{"compound": "cubic NiRuBe2", "space_group": "Fm-3m", "method": "r²SCAN, harmonic", "r2SCAN ratio of the top to the bottom of the first phonon gap (1 if gapless)": 1.87, "ZPVE (r²SCAN) [meV/atom]": 59.9, "r2SCAN vibrational entropy at 298 K [J/(mol K)]": 82.4}
{"compound": "MgNi5", "system": "(010) film, about 11 Å thick", "method": "PBEsol+DMFT", "γ [mJ/(mol K²)]": 111.54}
{"compound": "monoclinic Ni2Ru", "space_group": "P2/m", "method": "PBEsol+DMFT", "γ [mJ/(mol K²)]": 14.424}
{"compound": "Cd2SnCuSe4", "space_group": "Imm2", "method": "PBEsol+DMFT", "γ [mJ/(mol K²)]": 7.784}
{"compound": "hexagonal YAuGe", "space_group": "P-62m", "experiment": "YAuGe (P63mc): Sommerfeld coefficient 0.66 mJ/(mol K²) (down to 0.5 K, from the heat capacity, on a single crystal)", "method": "DFT-r2SCAN", "energy above the convex hull [meV/atom]": 35, "cohesive energy (E_coh) [eV per atom]": 4.69, "Fermi-level density of states [per eV per atom]": 0.12, "bare electronic specific heat coefficient γ [mJ/(mol K²)]": 0.87, "crystallographic density D_x [g/cc]": 9.72, "formation enthalpy with spin-orbit coupling [eV per atom]": -0.897}
{"compound": "orthorhombic Y2Ag3Zn", "space_group": "Fmmm", "method": "DFT-r2SCAN", "energy above the convex hull [meV/atom]": 49, "cohesive energy (E_coh) [eV per atom]": 3.35, "Fermi-level density of states [per eV per atom]": 0.71, "bare electronic specific heat coefficient γ [mJ/(mol K²)]": 10.02, "crystallographic density D_x [g/cc]": 7.32}
{"compound": "orthorhombic K2PdS", "space_group": "Cmcm", "method": "r²SCAN, harmonic", "r2SCAN ratio of the top to the bottom of the first phonon gap (1 if gapless)": 1.06, "ZPVE (r²SCAN) [meV/atom]": 24.7, "r2SCAN vibrational entropy at 298 K [J/(mol K)]": 158.4}
{"compound": "monoclinic CsTi2Cl7", "space_group": "P2/c", "method": "r²SCAN+U+rVV10", "S_vib(50 K) [J/(mol K)]": 50, "S_vib(100 K) [J/(mol K)]": 131, "S_vib(200 K) [J/(mol K)]": 260, "S_vib(298 K) [J/(mol K)]": 349, "S_vib(600 K) [J/(mol K)]": 516, "S_vib(1000 K) [J/(mol K)]": 642}
{"compound": "tetragonal Ti5WMn4", "space_group": "P4/mmm", "method": "DFT-r2SCAN", "energy above the convex hull [meV/atom]": 39, "cohesive energy (E_coh) [eV per atom]": 4.50, "Fermi-level density of states [per eV per atom]": 1.17, "bare electronic specific heat coefficient γ [mJ/(mol K²)]": 27.6, "crystallographic density D_x [g/cc]": 7.06, "formation enthalpy with spin-orbit coupling [eV per atom]": -0.068}
{"compound": "hexagonal Zr5Ga", "space_group": "P-62m", "method": "DFT-r2SCAN", "energy above the convex hull [meV/atom]": 117, "cohesive energy (E_coh) [eV per atom]": 5.36, "Fermi-level density of states [per eV per atom]": 0.76, "bare electronic specific heat coefficient γ [mJ/(mol K²)]": 10.74, "crystallographic density D_x [g/cc]": 6.65}
{"compound": "LaPtIn2", "space_group": "Cmcm", "method": "DFT-r2SCAN", "energy above the convex hull [meV/atom]": 4, "cohesive energy (E_coh) [eV per atom]": 4.50, "Fermi-level density of states [per eV per atom]": 0.67, "bare electronic specific heat coefficient γ [mJ/(mol K²)]": 6.28, "crystallographic density D_x [g/cc]": 9.84, "formation enthalpy with spin-orbit coupling [eV per atom]": -0.890}
{"compound": "a-(SiO2)0.83(B2O3)0.17", "method": "r²SCAN+rVV10", "remark": "a learned potential made the glass; the cells have voids", "vibrational entropy S_vib at room temperature [k_B per atom]": 1.66, "E_ZPE [meV/atom]": 112}
{"compound": "orthorhombic Ca2MgAu9Zn2", "space_group": "C222", "method": "DFT-r2SCAN", "energy above the convex hull [meV/atom]": 5, "cohesive energy (E_coh) [eV per atom]": 3.36, "Fermi-level density of states [per eV per atom]": 0.24, "bare electronic specific heat coefficient γ [mJ/(mol K²)]": 8.0, "crystallographic density D_x [g/cc]": 12.62, "formation enthalpy with spin-orbit coupling [eV per atom]": -0.534}
{"compound": "rhombohedral Ti3PtC", "space_group": "R-3c", "method": "DFT-r2SCAN", "energy above the convex hull [meV/atom]": 0.0, "cohesive energy (E_coh) [eV per atom]": 6.41, "Fermi-level density of states [per eV per atom]": 0.30, "bare electronic specific heat coefficient γ [mJ/(mol K²)]": 3.55, "crystallographic density D_x [g/cc]": 8.22, "formation enthalpy with spin-orbit coupling [eV per atom]": -0.939}
{"compound": "tetragonal SrRu2B2", "space_group": "I4/mmm", "method": "DFT-r2SCAN", "energy above the convex hull [meV/atom]": 0.0, "cohesive energy (E_coh) [eV per atom]": 5.76, "Fermi-level density of states [per eV per atom]": 0.42, "bare electronic specific heat coefficient γ [mJ/(mol K²)]": 4.95, "crystallographic density D_x [g/cc]": 6.17}
{"compound": "tetragonal In2Ga2Sn", "space_group": "P4/mbm", "method": "DFT-r2SCAN", "energy above the convex hull [meV/atom]": 109, "cohesive energy (E_coh) [eV per atom]": 2.64, "Fermi-level density of states [per eV per atom]": 0.40, "bare electronic specific heat coefficient γ [mJ/(mol K²)]": 4.75, "crystallographic density D_x [g/cc]": 6.84, "formation enthalpy with spin-orbit coupling [eV per atom]": 0.111}
{"compound": "tetragonal TaNi2Si2", "space_group": "I4/mmm", "method": "PBEsol+DMFT", "γ [mJ/(mol K²)]": 4.840}
{"compound": "tetragonal HfZr2Pd4Sb4", "space_group": "I-42m", "method": "DFT-r2SCAN", "S_vib(50 K) [J/(mol K)]": 42, "S_vib(100 K) [J/(mol K)]": 141, "S_vib(200 K) [J/(mol K)]": 297, "S_vib(298 K) [J/(mol K)]": 399, "S_vib(600 K) [J/(mol K)]": 586, "S_vib(1000 K) [J/(mol K)]": 726}
{"compound": "tetragonal TiAuZn6", "space_group": "P4/mmm", "method": "DFT-r2SCAN", "energy above the convex hull [meV/atom]": 27, "cohesive energy (E_coh) [eV per atom]": 2.29, "Fermi-level density of states [per eV per atom]": 0.32, "bare electronic specific heat coefficient γ [mJ/(mol K²)]": 6.00, "crystallographic density D_x [g/cc]": 9.01, "formation enthalpy with spin-orbit coupling [eV per atom]": -0.183}
{"compound": "cubic PtCuAl2", "space_group": "Fm-3m", "method": "DFT-r2SCAN", "energy above the convex hull [meV/atom]": 75, "cohesive energy (E_coh) [eV per atom]": 4.88, "Fermi-level density of states [per eV per atom]": 0.21, "bare electronic specific heat coefficient γ [mJ/(mol K²)]": 1.96, "crystallographic density D_x [g/cc]": 9.49, "formation enthalpy with spin-orbit coupling [eV per atom]": -0.681}
{"compound": "tetragonal TaGaCo2", "space_group": "I4/mmm", "method": "PBEsol+DMFT", "γ [mJ/(mol K²)]": 21.296}
{"compound": "monoclinic LaAgTe2", "space_group": "P21/c", "method": "r²SCAN+rVV10", "C_V,m at 50 K [J/(mol K)]": 56.0, "C_V,m at 100 K [J/(mol K)]": 84.4, "C_V,m at 200 K [J/(mol K)]": 95.6, "C_V,m at 298 K [J/(mol K)]": 97.6, "C_V,m at 600 K [J/(mol K)]": 99.2, "C_V,m at 1000 K [J/(mol K)]": 99.6}
{"compound": "orthorhombic LaNb2N3", "space_group": "Immm", "method": "DFT-r2SCAN", "energy above the convex hull [meV/atom]": 23, "cohesive energy (E_coh) [eV per atom]": 6.60, "Fermi-level density of states [per eV per atom]": 0.39, "bare electronic specific heat coefficient γ [mJ/(mol K²)]": 5.58, "crystallographic density D_x [g/cc]": 7.71}
{"compound": "CaPt2Sn2", "space_group": "P4/nmm", "method": "DFT-r2SCAN", "energy above the convex hull [meV/atom]": 51, "cohesive energy (E_coh) [eV per atom]": 4.79, "Fermi-level density of states [per eV per atom]": 0.39, "bare electronic specific heat coefficient γ [mJ/(mol K²)]": 4.65, "crystallographic density D_x [g/cc]": 9.93, "formation enthalpy with spin-orbit coupling [eV per atom]": -0.762}
{"compound": "tetragonal CaCo2Si2", "space_group": "I4/mmm", "method": "DFT-r2SCAN", "C_V,m at 50 K [J/(mol K)]": 12.0, "C_V,m at 100 K [J/(mol K)]": 47.5, "C_V,m at 200 K [J/(mol K)]": 91.5, "C_V,m at 298 K [J/(mol K)]": 107.5, "C_V,m at 600 K [J/(mol K)]": 120.0, "C_V,m at 1000 K [J/(mol K)]": 123.0}
{"compound": "monoclinic Sc6AuAs2Se3", "space_group": "C2/m", "method": "DFT-r2SCAN", "energy above the convex hull [meV/atom]": 46, "cohesive energy (E_coh) [eV per atom]": 4.99, "Fermi-level density of states [per eV per atom]": 0.47, "bare electronic specific heat coefficient γ [mJ/(mol K²)]": 13.3, "crystallographic density D_x [g/cc]": 5.70, "formation enthalpy with spin-orbit coupling [eV per atom]": -1.592}
{"compound": "rhombohedral Mg2AuN", "space_group": "R-3m", "method": "DFT-r2SCAN", "energy above the convex hull [meV/atom]": 97, "cohesive energy (E_coh) [eV per atom]": 3.57, "Fermi-level density of states [per eV per atom]": 0.17, "bare electronic specific heat coefficient γ [mJ/(mol K²)]": 1.60, "crystallographic density D_x [g/cc]": 7.46, "formation enthalpy with spin-orbit coupling [eV per atom]": -0.650}
{"compound": "orthorhombic Ca2NbN3", "space_group": "Cmc21", "method": "DFT-r2SCAN", "S_vib(50 K) [J/(mol K)]": 6.0, "S_vib(100 K) [J/(mol K)]": 25.2, "S_vib(200 K) [J/(mol K)]": 72.6, "S_vib(298 K) [J/(mol K)]": 113.4, "S_vib(600 K) [J/(mol K)]": 203.4, "S_vib(1000 K) [J/(mol K)]": 276.0}
{"compound": "La6MgCu", "space_group": "I4/mmm", "method": "DFT-r2SCAN", "energy above the convex hull [meV/atom]": 59, "cohesive energy (E_coh) [eV per atom]": 3.67, "Fermi-level density of states [per eV per atom]": 1.01, "bare electronic specific heat coefficient γ [mJ/(mol K²)]": 19.04, "crystallographic density D_x [g/cc]": 5.77}
{"compound": "tetragonal Ti2IrPd2PtAl2", "space_group": "P-4m2", "method": "DFT-r2SCAN", "energy above the convex hull [meV/atom]": 38, "cohesive energy (E_coh) [eV per atom]": 5.61, "Fermi-level density of states [per eV per atom]": 0.73, "bare electronic specific heat coefficient γ [mJ/(mol K²)]": 13.68, "crystallographic density D_x [g/cc]": 10.51, "formation enthalpy with spin-orbit coupling [eV per atom]": -0.908}
{"compound": "orthorhombic Mg8AuSn2", "space_group": "Immm", "method": "DFT-r2SCAN", "energy above the convex hull [meV/atom]": 86, "cohesive energy (E_coh) [eV per atom]": 2.36, "Fermi-level density of states [per eV per atom]": 0.24, "bare electronic specific heat coefficient γ [mJ/(mol K²)]": 6.3, "crystallographic density D_x [g/cc]": 4.34, "formation enthalpy with spin-orbit coupling [eV per atom]": -0.221}
{"compound": "tetragonal Mo3Al4", "space_group": "I4/mmm", "method": "PBEsol+DMFT", "γ [mJ/(mol K²)]": 12.635}